{"formula": "BaCaGe4", "sg": "Immm", "xc": "r2SCAN", "average volume per atom [Å3/atom]": 25.9}
{"formula": "In3Mg2Rh", "sg": "R-3m", "xc": "PET-MAD-S 1.6 (machine-learned potential)", "average volume per atom [Å3/atom]": 20.8}
{"formula": "HfSe5Te5Zr4", "sg": "P3m1", "xc": "rev-vdW-DF2", "average volume per atom [Å3/atom]": 27.5}
{"formula": "KNSeSr2", "sg": "P4/mmm", "xc": "PET-OMAD-S (machine-learned potential)", "average volume per atom [Å3/atom]": 26.1}
{"formula": "RbLiPbO3", "sg": "P21/m", "xc": "r2SCAN", "average volume per atom [Å3/atom]": 15.9}
{"formula": "FeGaMnNi3O8", "sg": "R3m", "xc": "r²SCAN+U", "average volume per atom [Å3/atom]": 10.1}
{"formula": "CaTc2O8", "sg": "P-3m1", "xc": "r²SCAN+rVV10", "average volume per atom [Å3/atom]": 15.3}
{"formula": "cadmium tetrabromoaluminate", "sg": "Pc", "xc": "r²SCAN+rVV10", "average volume per atom [Å3/atom]": 31.0}
{"formula": "Br9Fr3In2", "sg": "R-3c", "xc": "r²SCAN+rVV10", "average volume per atom [Å3/atom]": 35.3}
{"formula": "As3Au2La2", "sg": "C2/m", "xc": "r2SCAN", "average volume per atom [Å3/atom]": 24.2}
{"formula": "Ag2BaSn2", "sg": "I4/mmm", "xc": "r2SCAN", "average volume per atom [Å3/atom]": 27.2, "measured": "volume = 26.26 Å³/atom (diffraction)"}
{"formula": "H6MgNaRh", "sg": "F-43m", "xc": "r2SCAN", "average volume per atom [Å3/atom]": 8.7}
{"formula": "hafnium pyrophosphate", "sg": "P21/c", "xc": "r2SCAN", "average volume per atom [Å3/atom]": 14.3}
{"formula": "Ge5Ru3Y2", "sg": "Ibam", "xc": "r2SCAN", "average volume per atom [Å3/atom]": 17.5}
{"formula": "Mo2N4TiV", "sg": "P-6m2", "xc": "r²SCAN+SOC", "average volume per atom [Å3/atom]": 9.5}
{"formula": "MgCuAs", "sg": "Pnma", "xc": "r2SCAN", "average volume per atom [Å3/atom]": 16.3, "measured": "volume = 16.40 Å³/atom (diffraction)"}
{"formula": "InPd12Sn3", "sg": "P4/mmm", "xc": "r2SCAN", "average volume per atom [Å3/atom]": 16.0}
{"formula": "CuFeRh", "sg": "I4mm", "xc": "r2SCAN", "average volume per atom [Å3/atom]": 12.7}
{"formula": "FeMn3Ni4", "sg": "P4/mmm", "xc": "r2SCAN", "average volume per atom [Å3/atom]": 12.2}
{"formula": "BaHgSb2Sr", "sg": "Cmc21", "xc": "MS-B86bl", "average volume per atom [Å3/atom]": 36.1}
{"formula": "Ba5MgSr2", "sg": "Pmc21", "xc": "r2SCAN", "average volume per atom [Å3/atom]": 58.3}
{"formula": "O12Pb2SrW2Zn3", "sg": "I41/acd", "xc": "r²SCAN+U", "average volume per atom [Å3/atom]": 13.3}
{"formula": "BaPt2Al2", "sg": "I4/mmm", "xc": "optPBE-vdW", "average volume per atom [Å3/atom]": 22.1}
{"formula": "AuHfPt2Sb4YZr", "sg": "I212121", "xc": "r2SCAN", "average volume per atom [Å3/atom]": 22.0}
{"formula": "GeHf2N4", "sg": "I-42d", "case": "-2.4% axial strain in the [001] direction", "xc": "r2SCAN", "average volume per atom [Å3/atom]": 12.6}
{"formula": "AcGe", "sg": "Cmcm", "xc": "r2SCAN", "average volume per atom [Å3/atom]": 30.3}
{"formula": "YAl2GaN4", "sg": "Pm", "xc": "SevenNet-0 (machine-learned potential)", "average volume per atom [Å3/atom]": 12.8}
{"formula": "Mg8Ga3Ge2", "sg": "Cmmm", "xc": "r2SCAN", "average volume per atom [Å3/atom]": 20.9}
{"formula": "Mg3BeS4", "sg": "R-3m", "xc": "r2SCAN", "average volume per atom [Å3/atom]": 16.3}
{"formula": "Ge6Rh3RuY", "sg": "Cmm2", "case": "spin polarisation off", "xc": "r2SCAN", "average volume per atom [Å3/atom]": 17.4}
{"formula": "TiAg2Sb", "sg": "P4/mmm", "xc": "PBEsol", "average volume per atom [Å3/atom]": 17.9}
{"formula": "Ga2Pd2Sr", "sg": "I4/mmm", "xc": "r2SCAN", "average volume per atom [Å3/atom]": 20.3}